Simulation summary

Stillinger-Weber (force field) gives HgZnSTe (R3m) an average volume per atom of 27 Å3/atom.

r²SCAN gives SrCo<sub>2</sub>P<sub>2</sub>N (I4/mmm) an average volume per atom of 13 Å3/atom.

HSE predicts that Ca<sub>2</sub>Pd<sub>2</sub>CoNiP<sub>4</sub> (C222) has an average volume per atom of 16 Å3/atom.

r²SCAN predicts that PbBiNpO<sub>6</sub> (P4<sub>2</sub>nm) has an average volume per atom of 17 Å3/atom.

r²SCAN gives TiSn<sub>2</sub>O<sub>6</sub> (P-31m) an average volume per atom of 11 Å3/atom.

r²SCAN predicts that Co6CuGa5 (Immm) has an average volume per atom of 12 Å3/atom.

r2SCAN+rVV10 predicts that CsTlGa<sub>2</sub>I<sub>8</sub> (P-3) has an average volume per atom of 44 Å3/atom.

PET-OMat-S+D3(BJ) (machine-learned potential) gives C20H12N4S4 (C2/c) (at 2 GPa) an average volume per atom of 10 Å3/atom. In the lab, C20H12N4S4 (C2/c) at ambient pressure shows a volume of 11.37 Å³/atom (293 K, diffraction).

r²SCAN predicts that LaMgRh<sub>4</sub> (F-43m) has an average volume per atom of 18 Å3/atom.

r2SCAN+rVV10 predicts that Ag<sub>4</sub>SnSe<sub>4</sub> (Cmcm) has an average volume per atom of 25 Å3/atom.

SevenNet-0+D3(BJ) (machine-learned potential) gives Zn<sub>6</sub>Se<sub>2</sub>Te<sub>3</sub>S (P1) an average volume per atom of 25 Å3/atom.

HSE gives Pr3Ga3Ge2O10S3 (P-62c) an average volume per atom of 16 Å3/atom.

r2SCAN+rVV10 predicts that Bi2Ga2Se3Te3 (R3m) has an average volume per atom of 28 Å3/atom.

r²SCAN predicts that Na2BaSrP2 (P-4m2) has an average volume per atom of 31 Å3/atom.

r²SCAN gives FePtSb<sub>5</sub>As (C2/m) an average volume per atom of 24 Å3/atom.

r2SCAN+rVV10 gives C<sub>9</sub>H<sub>19</sub>B<sub>10</sub>N (P-1) an average volume per atom of 9 Å3/atom.

r2SCAN+U+rVV10 gives NiUO<sub>4</sub> (Imma) an average volume per atom of 12 Å3/atom.

PET-MAD-S 1.6+D3(BJ) (machine-learned potential) gives TeAsF (P3m1) (remark: doubtful: it relaxed to a cell whose proportions differ from the given one's by over 8%) an average volume per atom of 20 Å3/atom.

r²SCAN gives Li<sub>11</sub>Ti<sub>5</sub>O<sub>16</sub> (P-1) an average volume per atom of 9 Å3/atom.

SevenNet-l3i5 (machine-learned potential) predicts that MgHfN<sub>2</sub> (P3m1) has an average volume per atom of 13 Å3/atom.

r²SCAN predicts that LaNiAgSi<sub>2</sub> (P4/nmm) has an average volume per atom of 18 Å3/atom.

GGA-PBEsol gives Sr<sub>2</sub>Ge<sub>3</sub>Se<sub>8</sub> (C2/m) an average volume per atom of 26 Å3/atom.

r²SCAN gives SnGe2Si5 (P-42m) (+2% uniaxial strain along [001]) an average volume per atom of 23 Å3/atom.

SevenNet-0 (machine-learned potential) predicts that Pb<sub>2</sub>ZnGe<sub>2</sub>O<sub>7</sub> (P-42<sub>1</sub>m) (external pressure of 9 GPa) has an average volume per atom of 14 Å3/atom.

r²SCAN predicts that Sc<sub>3</sub>RuPt<sub>2</sub>Ge<sub>3</sub> (Amm2) has an average volume per atom of 17 Å3/atom.

GGA-PBEsol gives NbMo<sub>6</sub>Se<sub>8</sub> (P1) an average volume per atom of 20 Å3/atom.

CHGNet 0.3.0 (machine-learned potential) gives LaAu2Li2 (I4/mmm) (+0.8% biaxial strain in the (001) plane) (remark: doubtful: it relaxed to a cell whose proportions differ from the given one's by over 8%) an average volume per atom of 21 Å3/atom.

r²SCAN gives inverse Heusler Fe2CoSi (F-43m) (+3% biaxial strain in the (001) plane) an average volume per atom of 11 Å3/atom.

r²SCAN predicts that HfZrCTe (R3m) has an average volume per atom of 18 Å3/atom.

HSE gives ordered MgTe<sub>0.25</sub>S<sub>0.75</sub> (Amm2) an average volume per atom of 26 Å3/atom.

HSE predicts that TaRh<sub>5</sub> (Cmmm) has an average volume per atom of 14 Å3/atom.

PET-MAD-S 1.6 (machine-learned potential) predicts that La2C2P4ClF (Pm) (remark: doubtful: it relaxed to a cell whose proportions differ from the given one's by over 8%) has an average volume per atom of 22 Å3/atom.